Benchmark for face-centered cubic Pb

Entropy at 300 K: calculated: DFT (PBE) 64.15 J/(K mol Pb); PET-OMAD-S (machine-learned potential) 64.95 J/(K mol Pb); DFT-LDA 61.56 J/(K mol Pb); DFT (PBEsol) 62.2 J/(K mol Pb); r2SCAN meta-GGA 66.23 J/(K mol Pb) | experiment: 64.8 J/(mol K) (standard entropy, fcc, 298 K); 15.5 cal/(mol K) (standard entropy, 298 K, heat capacity integration); 64.81 J/(mol K) (standard entropy, 298.15 K)
Grüneisen parameter at 300 K: calculated: DFT-LDA 2.443; DFT (PBEsol) 2.359; PET-OMAD-S (machine-learned potential) 2.679; r2SCAN meta-GGA 3.046; DFT (PBE) 2.442 | experiment: 2.8; 2.77 (293 K); 2.63 (adiabatic decompression)
Plasma energy: calculated: r2SCAN+rVV10 9.578 eV; PBEsol with spin–orbit coupling 8.8 eV; WC 9.459 eV; SCAN 9.413 eV; r2SCAN meta-GGA 9.43 eV; optB86b-vdW 9.235 eV; LAK 8.365 eV; DFT (PBEsol) 9.452 eV; DFT (PBE) 8.901 eV; DFT-LDA 9.415 eV | experiment: 7.36 eV (Drude fit by eye to infrared optical constants)